Experimental results

[measured] SrFeO3 (perovskite, Pm-3m, 5 atoms per cell): unit cell volume = 57.96 Å³
[measured] YbRh2Si2 (I4/mmm, 10 atoms per cell): unit cell volume = 158.2 Å³
[measured] Y2Mn2O7 (Fd-3m, Z = 8, diffraction): unit cell volume = 970.9 Å³
[measured] Mn2O3 (cubic bixbyite, Ia-3, Z = 16, 702 K): unit cell volume = 842 Å³